With r2SCAN, we obtain for BePaRh3 [#221] a ρ of 12.11 g/cm3, an atomization energy per atom of 6.06 eV per atom and a DOS at E_F of 0.17 per eV per atom.

With r²SCAN+rVV10, we obtain for LaCI [C2/m] a ρ of 5.42 g/cm3, an atomization energy per atom of 5.57 eV per atom and a DOS at E_F of 0.32 per eV per atom.

With r2SCAN, we obtain for half-Heusler MgCuSb [F-43m] a DOS near E_F (about ±0.2 eV) of 0.098 states/eV per atom.

Calculations on ScMg6AlB4 [P-6m2] with PBEsol yield a formation energy of -0.24 eV per atom.

Calculations on a two-dimensional (2D) nanosheet of Mo2ReS5Se [#8] (2-layer slab) with PBE+D3(BJ) yield a DOS near E_F (about ±0.2 eV) of 0.553 states/eV per atom.

With r2SCAN, we obtain for BCuSSe [#9] a ρ of 4.99 g/cm3, a decomposition energy ΔE_d (compound minus competing phases) of 35 meV/atom and an atomization energy per atom of 4.20 eV per atom.

Calculations on Fe2NaO4 [#2] with r²SCAN+U+rVV10 yield a ρ of 3.96 g/cm3 and a decomposition energy ΔE_d (compound minus competing phases) of 79 meV/atom.

With r2SCAN, we obtain for AgAuLa [#62] (ISPIN = 1) a ρ of 10.17 g/cm3, an atomization energy per atom of 4.04 eV per atom and a DOS at E_F of 0.609 per eV per atom.

With r2SCAN, we obtain for BiF6K [#148] a ρ of 3.94 g/cm3, a decomposition energy ΔE_d (compound minus competing phases) of 18 meV/atom and an atomization energy per atom of 3.42 eV per atom.

With GW (G0W0 from PBE), we obtain for ordered Zr0.5Hf0.5O2 [#115] (+2% biaxial strain in (001), no Poisson relaxation) a calculated E_g^dir of 5.599 eV.

Calculations on BrCu [#87] with r²SCAN+D4 yield a cell volume per atom of 20.2 Å3/atom. Experimentally, BrCu (F-43m) has a volume of 23.09 Å³/atom (diffraction).

Calculations on ReC2 [P63/mmc] with PBE yield a DOS near E_F (about ±0.2 eV) of 0.405 states/eV per atom.

With PBEsol, we obtain for hexagonal B2Nb a cell volume per atom of 9.1 Å3/atom.

Calculations on AsSc [#225] (constrained to the ScS lattice) with PET-OMAD-S (machine-learned potential) yield a bulk modulus K of 158 GPa.

Calculations on elpasolite K2NaScF6 [Fm-3m] with HSE06 yield a calculated band-gap energy of 9.18 eV.

Calculations on hexagonal diamond Si (strained +1.5% in shear between [1-100] and [11-20]) with WC yield a lowest optical-branch frequency at the BZ center (negative for an imaginary mode) of 90.73 cm^-1.

With r²SCAN+rVV10, we obtain for CdNa2Se2 [#122] a formation energy of -1.04 eV per atom.

Calculations on zinc-blende MnTe with r2SCAN yield a calculated minimum direct band gap of 2.01 eV. When MnTe (zincblende, F-43m) is measured, the band gap is 3.2 eV (film, s-p bandgap, MBE epilayer, optical reflectance).

With r²SCAN+U, we obtain for LiCr7O8 [Immm] a cell volume per atom of 11.5 Å3/atom.

Calculations on BInN2 [#115] with PBE yield a hole effective mass (harmonic mean over directions) of 0.270 m₀.

With r2SCAN, we obtain for H3MoTi [#129] a net magnetic moment μ of 0.00 Bohr magnetons per atom.

Calculations on HfNi2Si2 [#69] with PBEsol yield a cell volume per atom of 13.2 Å3/atom.

With MACE-MPA-0+D3(BJ) (machine-learned potential), we obtain for a two-dimensional (2D) nanosheet of α-O2Pt [#186] (3-layer slab) an energy of cleavage of 0.77 J/m².

With r2SCAN, we obtain for F7Lu2Rb [#66] a ρ of 5.73 g/cm3, a decomposition energy ΔE_d (compound minus competing phases) of 28 meV/atom and an atomization energy per atom of 5.68 eV per atom.

Calculations on Li2NaS4Ta [#121] with r2SCAN yield a formation energy of -1.35 eV per atom.

With r2SCAN, we obtain for Sr2Ir5B4 [Fmmm] a net magnetic moment μ of 0.00 Bohr magnetons per atom.

Calculations on Ge7Os3 [#229] with PBEsol, quasi-harmonic to first order yield an orientationally averaged linear TEC α at room temperature (GGA-PBEsol) of 8.2 10⁻⁶/K, a PBEsol mean coefficient of linear thermal expansion (CLTE) between 300 and 1000 K of 8.5 10⁻⁶/K, a PBEsol Grüneisen parameter γ at room temperature of 1.65 and an α_V B_T (300 K, PBEsol) of 3.98 MPa/K.

Calculations on F6FeLi3 [#146] with a switching path (energies and Berry phases in r²SCAN+U) yield a theoretical polarization switching field of 44.1 MV/cm.

Calculations on FeIr4Os [#123] with r2SCAN yield a majority-minus-minority spin polarisation of the current of 0.0 %, a ħω_p (minimum over directions) of 4.20 eV, a largest principal value of the plasma frequency tensor of 6.33 eV, an electron mean free path–resistivity product λρ_0 of 7.9 10⁻¹⁶ Ω m², a resistivity–mean free path product along the most favorable axis of 6.5 10⁻¹⁶ Ω m² and a ρ_0λ along the worst transport axis of 13.6 10⁻¹⁶ Ω m².

Calculations on NaScTe2 [#62] with r2SCAN yield a net magnetic moment μ of 0.00 Bohr magnetons per atom.

With r2SCAN, we obtain for AlHgInS4 [#82] a ρ of 4.50 g/cm3 and a decomposition energy ΔE_d (compound minus competing phases) of 15 meV/atom.

With LDA, we obtain for AsCa2I [#166] a cell volume per atom of 28.6 Å3/atom. When it is measured, the volume is 31.10 Å³/atom (diffraction).